Simulation summary

tetragonal Ta2NbMo (space group P4/mmm, tetragonal) by r2SCAN → EFG asymmetry parameter η at the Mo site 0.00, magnitude of e²qQ/h at the Mo site 0.498 MHz, frequency of the uppermost Mo NQR line 0.149 MHz
orthorhombic CrAsSe3 (space group Pnma, orthorhombic) by r²SCAN+rVV10 → bulk elastic modulus 34 GPa
tetragonal ZnHfN2 (space group I4_1/amd, tetragonal) by r2SCAN → hydrostatic bulk modulus 162 GPa
PtCuPS2 (space group Cmc21) by WC → calculated E_gap 0.00 eV
CaMo0.25Mn0.75O3 (space group Pnma), random alloy by r²SCAN+U → volume per atom 11.1 Å^3/atom
rhombohedral CSi5 (space group R32, rhombohedral) by GAM → volume per atom 16.0 Å^3/atom
rhombohedral KPuS2 (space group R-3m, rhombohedral) by r²SCAN+rVV10 → calculated E_gap 0.34 eV
orthorhombic La2ZrS5 (space group Pnma, orthorhombic) by r²SCAN+rVV10 → E_f -2.33 eV atom⁻¹
rhombohedral KPrO2 (space group R-3m, rhombohedral), holes by r²SCAN with spin–orbit coupling → thermopower at 600 K for a doping level of 1e+18 cm⁻³ 880 μV K⁻¹, thermopower at 600 K for a doping level of 1e+19 cm⁻³ 682 μV K⁻¹, thermopower at 600 K for a doping level of 1e+20 cm⁻³ 484 μV K⁻¹, thermopower at 600 K for a doping level of 1e+21 cm⁻³ 289 μV K⁻¹
Th2Mn2Ge2C (space group C2/m) by r2SCAN → E_f -0.60 eV atom⁻¹
monoclinic Au2Sb (space group C2/m, monoclinic) by r2SCAN → Au 5d PDOS per atom integrated over occupied states 9.7, Au 5d-band center vs. E_F (occupied states) -4.58 eV, Sb 5s PDOS per atom integrated over occupied states 1.9, Sb 5s-band center vs. E_F (occupied states) -9.34 eV, Sb 5p PDOS per atom integrated over occupied states 3.4, Sb 5p-band center vs. E_F (occupied states) -3.61 eV
tetragonal rutile stannic oxide, interstitial Zn atom (Zn_{i}) by DD-RSH-CAM (remark: further charges may be stable) → transition level ε(2+/+) measured down from the CBM 0.10 eV, transition level ε(+/0) measured down from the CBM 0.03 eV
triclinic C14H12MnNO3 (space group P-1, triclinic) by r²SCAN+rVV10 → convex hull distance ΔE_hull 242 meV/atom, cohesive energy 5.13 eV atom⁻¹, density 1.62 g/cc
monoclinic MgCd3S2TeSe (space group Pm, monoclinic) by PET-OMat-S (machine-learned potential) → bulk elastic modulus 45 GPa
Fe3Si (space group Pm-3n) by r2SCAN (remark: doubtful) → volume per atom 11.6 Å^3/atom; vs lab value: Fe3Si (Fm-3m): volume 11.34 Å³/atom (diffraction)
orthorhombic Na3Sr2EuBiSb2 (space group Amm2, orthorhombic) by r²SCAN+rVV10 → J_s 0.29 T